Computed values

Compound	Symmetry	System	measured	Method	Remark	Result
HgMgS2	R3m	at T = 300 K	-	r²SCAN	-	median phonon mean free path for heat conduction 13 nm; median speed of heat-carrying phonons 2.8 km s⁻¹; median τ of heat-carrying phonons 4.2 ps
CoPtSi4	P4/mmm	-	-	PET-OMAD-S (machine-learned potential)	-	modulus of rigidity (Hill average) 54.62 GPa; modulus of elasticity (Hill average) 147.6 GPa; highest Γ-point phonon frequency of the simulation cell 416.1 cm^-1; νH 0.351; speed of sound (longitudinal, polycrystalline) 5.743 km s⁻¹; polycrystalline transverse sound velocity 2.749 km s⁻¹
Zn(0001) on top of BaO-terminated BaZrO3(001)	-	-	-	r2SCAN+rVV10	-	equilibrium interface separation deq 2.77 Å
Lu2O5Ti	Pnma	-	-	r²SCAN	-	static dielectric constant 29
Ca5In2P4Sb2	Pbam	-	-	r²SCAN	-	mean atomic volume 26 A^3/atom
BiFr2Na	P6_3/mmc	-	-	r2SCAN+rVV10 shifted to the HSE06 gap	-	static index of refraction (electronic only) 3.00; ion-clamped dielectric constant 9.01; real part of the complex refractive index at 589 nm 2.55; optical birefringence (λ → ∞) 0.216; double refraction for 589 nm light 0.431; photon energy at which the direct absorption coefficient reaches 1 μm⁻¹ 0.58 eV
NaBa3NbO6	R-3c	-	-	r²SCAN	-	static dielectric constant 22
BiNbO4	Pnna	-	-	r²SCAN	-	bulk elastic modulus 88 GPa
BaRhAu2	R-3m	-	-	HSE03+SOC	-	calculated band gap Eg 0.0 eV
Cu3PtRuTa	Cm	Cm configuration, 42% heteroatomic pairs	-	HSE06	doubtful: it includes the strain energy of another functional's geometry	formation energy 0.0 eV atom⁻¹
La3BC2Br2	Pnma	-	-	r²SCAN	-	absorption cross section per unit volume of a small sphere in water from 400 to 700 nm 14 μm²/μm³; absorption cross section per unit volume of a small sphere in water from 700 to 1350 nm 15 μm²/μm³
GeNbO6Sc	P4_2nm	-	-	r²SCAN	-	energy above the convex hull 64 meV per atom; E_coh 6.27 eV atom⁻¹; theoretical density 5.15 g/cm³
Ag2PtF6	R-3	-	-	SG4	-	average electronic part of the relative permittivity 3.313; polarization-averaged long-wavelength refractive index 1.820; birefringence Δn (ne − no) -0.162
CdGeP2 chalcopyrite	-	-	formation enthalpy -97.2 kJ/mol	PBEsol+D3	-	formation energy -0.1 eV atom⁻¹
CuPuRbS3	Cmcm	-	-	r2SCAN+rVV10	-	Cu local moment -0.11 μB; Pu local moment 4.10 μB
CaLa2N6Ta2	I4/mmm	holes in the valence band	-	HSE06 + spin-orbit coupling	-	maximum power factor divided by relaxation time at room temperature 6.0 ×10¹⁰ W/(m K² s); maximum power factor divided by relaxation time at 600 K 13 ×10¹⁰ W/(m K² s); maximum power factor divided by relaxation time at 900 K 24 ×10¹⁰ W/(m K² s)
SiC(110) (F-43m)/cubic GaN(110) interface	-	-	the interface of SiC with GaN: valence band offset 1.02 eV (in size, on 6H-SiC, type-II)	r2SCAN+rVV10	-	valence band discontinuity ΔEv (positive if higher in SiC) 0.57 eV
C4Nb2VW	P3m1	-	-	PET-OMat-S (machine-learned potential)	-	mean atomic volume 11 A^3/atom
Tb4GaSbS9	Aea2	-	volume 21.94 Å³/atom (293 K, diffraction)	r2SCANh	-	mean atomic volume 22 A^3/atom
BaAgAu2Sn	I-4m2	-	-	r²SCAN	-	mean interband ε″ (800–2500 nm) 28
NaCl-type NTh	-	-	bulk modulus 175 GPa (NaCl-type, synchrotron XRD)	r²SCAN	-	bulk elastic modulus 187 GPa
AgCo3La3	P6_3/m	-	-	r²SCAN	-	La-5d N(EF) per eV per La atom 0.81; La-4f N(EF) per eV per La atom 0.072; Co-3d N(EF) per eV per Co atom 0.81; Ag-4d N(EF) per eV per Ag atom 0.032
PtRuZnZr	Pmmm	-	-	SevenNet-l3i5 (machine-learned potential)	-	formation energy -0.6 eV atom⁻¹
Cu2EuF8Na	I422	at T = 300 K	-	r²SCAN	-	phonon frequency below which 50% of the heat is carried for a grain size of 100 nm 54 cm^-1; phonon frequency below which 90% of the heat is carried for a grain size of 100 nm 184 cm^-1
GeTaV	P-62m	-	-	HSE06	-	magnetic moment 0.5 μB per atom
HfMnPd2	I4/mmm	-	-	PBEsol	doubtful: differences from other cells or methods may come from unequal k-meshes, smearings or other settings	bulk elastic modulus 167 GPa
Os4TaTi5	P4/mmm	-	-	r²SCAN	-	mean interband ε″ (800–2500 nm) 24
C6FLi3N6O6Sr2	P6_3/m	-	-	r²SCAN	-	hole Fröhlich coupling constant 7.28; mean longitudinal optical phonon energy 54 meV
AgMn2TlTe4	I-42m	-	-	HSE06	-	calculated direct band gap 1.388 eV; largest local magnetic moment (spin contribution) 4.601 μB
Ba3Bi2O6	P-1	-	-	HSE06	-	calculated band gap Eg 4.1 eV
Al5Ba4SnSr	P-6m2	-	-	r²SCAN	-	electronic density of states N(EF) with SO coupling 0.24 per eV per atom
ScAg2Zn9	R-3m	-	-	r²SCAN	-	absorption cross section per unit volume of a small sphere in water from 400 to 700 nm 9.5 μm²/μm³; absorption cross section per unit volume of a small sphere in water from 700 to 1350 nm 4.1 μm²/μm³